1. hexagonal potassium zinc arsenide (KZnAs) [P63/mmc]: PET-OMAD-S (machine-learned potential) modulus of rigidity (Hill average) 23.06 GPa, Hill-averaged Young's modulus 57.03 GPa, c11 100.6 GPa, c12 32.25 GPa, c13 12.29 GPa, c33 44.05 GPa
2. tetragonal Ti-W-Ru-Cu compound TiWRuCu [P4mm]: PET-OMAD-S (machine-learned potential) modulus of rigidity (Hill average) 75.47 GPa, Hill-averaged Young's modulus 202.3 GPa, c11 265.5 GPa, c12 215.0 GPa, c13 168.5 GPa, c33 268.7 GPa
3. SnGeO3 [R32]: MACE-MPA-0+D3(BJ) (machine-learned potential) modulus of rigidity (Hill average) 33.03 GPa, Hill-averaged Young's modulus 92.12 GPa, c11 206.7 GPa, c12 146.8 GPa, c13 109.6 GPa, c33 177.8 GPa
4. B2 caesium bromide: DFT (PBEsol) modulus of rigidity (Hill average) 9.52 GPa, Hill-averaged Young's modulus 23.79 GPa, c11 31.20 GPa, c12 8.15 GPa, c44 8.38 GPa, Poisson's ratio (Voigt–Reuss–Hill average) 0.249 [experimental value: shear modulus = 8.8 GPa (cubic, polycrystal, 293 K), Young's modulus = 23 GPa (cubic, 293 K, polycrystal average from single-crystal data), C11 = 30.7 GPa (CsCl type, single crystal, 298 K), C12 = 7.8 GPa (single crystal, 298 K, adiabatic), C44 = 7.6 GPa (single crystal, 298 K, adiabatic), Poisson's ratio = 0.266 (CsCl structure, 293 K, Hill average of single-crystal constants, ultrasonic pulse)]
5. tetragonal copper thallium sulfide (Cu2TlS2) [I4/mmm]: PET-OMAD-S (machine-learned potential) modulus of rigidity (Hill average) 19.18 GPa, Hill-averaged Young's modulus 50.79 GPa, c11 89.24 GPa, c12 31.70 GPa, c13 34.95 GPa, c33 59.11 GPa
6. ScAlN2 [P3m1], -1.5% biaxial strain in the (0001) plane: DFT (PBEsol) modulus of rigidity (Hill average) 64.02 GPa, Hill-averaged Young's modulus 171.1 GPa, c11 281.6 GPa, c12 130.4 GPa, c13 134.0 GPa
7. cubic ordered CdTe0.25S0.75 [P-43m]: PET-OMAD-S (machine-learned potential) modulus of rigidity (Hill average) 15.82 GPa, Hill-averaged Young's modulus 43.16 GPa, highest Γ-point phonon frequency of the simulation cell 264.4 cm⁻¹, ΔH_mix relative to CdTe (F-43m) and CdS (F-43m) 28.91 meV/atom, Poisson's ratio (Voigt–Reuss–Hill average) 0.364, longitudinal wave velocity of the polycrystalline aggregate 3.778 km s⁻¹
8. cubic Na4Cl3F [Pm-3m]: DFT (PBEsol) modulus of rigidity (Hill average) 16.87 GPa, Hill-averaged Young's modulus 42.21 GPa, highest Γ-point phonon frequency of the simulation cell 229.9 cm⁻¹, Poisson's ratio (Voigt–Reuss–Hill average) 0.251, longitudinal wave velocity of the polycrystalline aggregate 4.765 km s⁻¹, polycrystalline transverse sound velocity 2.748 km s⁻¹
9. NbMo3N4 [P-6m2]: MACE-MPA-0 (machine-learned potential) modulus of rigidity (Hill average) 194.6 GPa, Hill-averaged Young's modulus 501.2 GPa, c11 622.9 GPa, c12 255.2 GPa, c13 244.0 GPa, c33 837.4 GPa
10. rhombohedral sodium indium sulfide (NaInS2) [R-3m]: PET-OMAD-S (machine-learned potential) modulus of rigidity (Hill average) 29.20 GPa, Hill-averaged Young's modulus 72.78 GPa, Poisson's ratio (Voigt–Reuss–Hill average) 0.246, longitudinal wave velocity of the polycrystalline aggregate 4.635 km s⁻¹, polycrystalline transverse sound velocity 2.690 km s⁻¹, Debye temperature derived from elastic moduli 323.3 K
11. Lu3TiN4 [Pm-3m]: DFT (PBEsol) modulus of rigidity (Hill average) 166.0 GPa, Hill-averaged Young's modulus 392.6 GPa, highest Γ-point phonon frequency of the simulation cell 541.4 cm⁻¹, ΔH_mix relative to LuN (Fm-3m) and TiN (Fm-3m) 106.2 meV/atom, Poisson's ratio (Voigt–Reuss–Hill average) 0.182, longitudinal wave velocity of the polycrystalline aggregate 6.287 km s⁻¹
12. cubic Ag-Cu-Al compound AgCuAl [F-43m]: SevenNet-0 (machine-learned potential) modulus of rigidity (Hill average) 11.79 GPa, Hill-averaged Young's modulus 33.96 GPa, c11 105.9 GPa, c12 90.13 GPa, c44 15.44 GPa, Poisson's ratio (Voigt–Reuss–Hill average) 0.441
13. 2H-tin(IV) sulfide, +0.8% biaxial strain in the (0001) plane: PBE+D3(BJ) modulus of rigidity (Hill average) 23.09 GPa, Hill-averaged Young's modulus 56.79 GPa, c11 120.3 GPa, c12 30.75 GPa, c13 14.29 GPa
14. hexagonal Na-Mg compound Na5Mg [P-62m]: PET-OMAD-S (machine-learned potential) modulus of rigidity (Hill average) 4.01 GPa, Hill-averaged Young's modulus 10.64 GPa, highest Γ-point phonon frequency of the simulation cell 151.7 cm⁻¹, ΔH_mix from the P63/mmc end members Na and Mg 57.79 meV/atom, Poisson's ratio (Voigt–Reuss–Hill average) 0.326, longitudinal wave velocity of the polycrystalline aggregate 3.646 km s⁻¹
15. magnesite (magnesium carbonate) [R-3c]: DFT (PBEsol) modulus of rigidity (Hill average) 67.32 GPa, Hill-averaged Young's modulus 168.7 GPa, c11 257.6 GPa, c12 76.63 GPa, c13 60.98 GPa [experimental value: shear modulus = 68 GPa (magnesite), Young's modulus = 169.7 GPa (magnesite), C11 = 262 GPa (Brillouin scattering), C12 = 75.6 GPa (ultrasonic), C13 = 58.8 GPa (magnesite)]
16. zinc-blende gallium(III) arsenide [F-43m]: DFT (PBE) modulus of rigidity (Hill average) 40.38 GPa, Hill-averaged Young's modulus 99.25 GPa, c11 99.32 GPa, c12 41.85 GPa, c44 50.72 GPa, Poisson's ratio (Voigt–Reuss–Hill average) 0.229 [experimental value: shear modulus = 48.7 GPa, Young's modulus = 116 GPa, C11 = 117.6 GPa (single crystal), C12 = 53.8 GPa (zincblende, 300 K, recommended value), C44 = 59.6 GPa (cubic, 298 K), Poisson's ratio = 0.24]
17. orthorhombic Ba-Sn compound BaSn [Cmcm]: PET-OMAD-S (machine-learned potential) modulus of rigidity (Hill average) 11.86 GPa, Hill-averaged Young's modulus 30.94 GPa, Poisson's ratio (Voigt–Reuss–Hill average) 0.305, longitudinal wave velocity of the polycrystalline aggregate 2.754 km s⁻¹, polycrystalline transverse sound velocity 1.459 km s⁻¹, Debye temperature derived from elastic moduli 144.2 K
18. monoclinic InLuSi2O7 [C2]: DFT (PBEsol) modulus of rigidity (Hill average) 63.02 GPa, Hill-averaged Young's modulus 166.4 GPa, Poisson's ratio (Voigt–Reuss–Hill average) 0.320, longitudinal wave velocity of the polycrystalline aggregate 6.501 km s⁻¹, polycrystalline transverse sound velocity 3.343 km s⁻¹
19. rock-salt RbI [Fm-3m], at 2 GPa: PET-OMAD-S (machine-learned potential) modulus of rigidity (Hill average) 6.10 GPa, Hill-averaged Young's modulus 16.69 GPa, c11 52.11 GPa, c12 5.37 GPa, c44 1.29 GPa, Poisson's ratio (Voigt–Reuss–Hill average) 0.367 [experimental value: RbI (Fm-3m) at ambient pressure: shear modulus = 5 GPa, C44 = 2.79 GPa (300 K), Poisson's ratio = 0.309 (298.15 K); RbI (NaCl structure, Fm-3m) at ambient pressure: Young's modulus = 13.04 GPa (polycrystal, 298 K, Voigt-Reuss-Hill average of single-crystal constants, from single-crystal elastic constants); RbI (rock salt, Fm-3m) at ambient pressure: C11 = 25.85 GPa (single crystal), C12 = 3.75 GPa (single crystal)]
20. cubic vanadium cadmium nitride (V3CdN) [Pm-3m], on the lattice of Ni3CdN: PET-OMat-S (machine-learned potential) modulus of rigidity (Hill average) 86.19 GPa, Hill-averaged Young's modulus 237.2 GPa, c11 479.2 GPa, c12 237.4 GPa, c44 68.54 GPa, Poisson's ratio (Voigt–Reuss–Hill average) 0.376
21. KScO2 [R-3m]: BLYP modulus of rigidity (Hill average) 62.53 GPa, Hill-averaged Young's modulus 154.3 GPa, c11 210.3 GPa, c12 59.25 GPa, c13 36.48 GPa
22. orthorhombic ordered Sn2.5Ge0.5C2 [Imm2]: PET-OMat-S (machine-learned potential) modulus of rigidity (Hill average) 61.20 GPa, Hill-averaged Young's modulus 150.4 GPa, Poisson's ratio (Voigt–Reuss–Hill average) 0.229, HV (empirical estimate) 9.241 GPa, longitudinal wave velocity of the polycrystalline aggregate 5.217 km s⁻¹, polycrystalline transverse sound velocity 3.092 km s⁻¹
23. cubic beryllium tungstate [F-43m]: PET-OMat-S+D3(BJ) (machine-learned potential) modulus of rigidity (Hill average) 28.80 GPa, Hill-averaged Young's modulus 77.52 GPa, Poisson's ratio (Voigt–Reuss–Hill average) 0.346, longitudinal wave velocity of the polycrystalline aggregate 5.940 km s⁻¹, polycrystalline transverse sound velocity 2.883 km s⁻¹, Debye temperature derived from elastic moduli 352.3 K
24. cubic Ni-Cu-Al compound NiCu2Al [F-43m]: EAM (force field) modulus of rigidity (Hill average) 28.17 GPa, Hill-averaged Young's modulus 77.86 GPa, c11 115.9 GPa, c12 106.7 GPa, c44 73.27 GPa, Poisson's ratio (Voigt–Reuss–Hill average) 0.382
25. RbLuAg8Sb4 [C2/m]: PET-OMAD-S (machine-learned potential) modulus of rigidity (Hill average) 18.99 GPa, Hill-averaged Young's modulus 51.38 GPa
26. rhombohedral lithium hydrogen difluoride [R-3m]: DFT (PBE) modulus of rigidity (Hill average) 20.25 GPa, Hill-averaged Young's modulus 53.11 GPa, c11 65.00 GPa, c12 21.11 GPa, c13 26.13 GPa
27. trigonal ordered Sc0.5In0.5N [P3m1]: DFT (r2SCAN) modulus of rigidity (Hill average) 50.66 GPa, Hill-averaged Young's modulus 135.9 GPa, c11 231.4 GPa, c12 124.8 GPa
28. fluorite-type strontium dibromide: PET-OMAD-S (machine-learned potential) modulus of rigidity (Hill average) 10.81 GPa, Hill-averaged Young's modulus 28.98 GPa, c11 61.08 GPa, c12 14.86 GPa, c44 6.14 GPa, Poisson's ratio (Voigt–Reuss–Hill average) 0.340
29. NiCuAl [P3m1]: PET-OMat-S (machine-learned potential) modulus of rigidity (Hill average) 52.02 GPa, Hill-averaged Young's modulus 138.1 GPa, c11 199.9 GPa, c12 98.11 GPa, c13 84.05 GPa, c33 279.2 GPa
30. tetragonal yttrium vanadate [I41/amd]: DFT (PBEsol) modulus of rigidity (Hill average) 50.70 GPa, Hill-averaged Young's modulus 135.5 GPa, c11 248.0 GPa, c12 50.60 GPa, c13 87.23 GPa, c33 316.1 GPa [experimental value: Young's modulus = 133 GPa, C11 = 244.5 GPa (zircon, 300 K, ultrasonic), C12 = 48.9 GPa, C13 = 81.2 GPa, C33 = 313.7 GPa (zircon, 300 K, ultrasonic)]
31. rhombohedral ordered CuIn0.5Ga0.5O2 [R-3m]: DFT (PBEsol) modulus of rigidity (Hill average) 43.33 GPa, Hill-averaged Young's modulus 118.2 GPa, c11 187.3 GPa, c12 86.59 GPa, c13 110.9 GPa
32. B1 rubidium chloride: DFT (PBE) modulus of rigidity (Hill average) 7.68 GPa, Hill-averaged Young's modulus 19.53 GPa, c11 31.86 GPa, c12 5.43 GPa, c44 5.25 GPa [experimental value: shear modulus = 7.69 GPa (rock salt, 300 K, Hill average of single-crystal elastic constants, resonance), Young's modulus = 19 GPa (polycrystal, 298 K), C11 = 36.46 GPa, C12 = 6.1 GPa (rock salt, single crystal), C44 = 4.75 GPa (rock salt, single crystal)]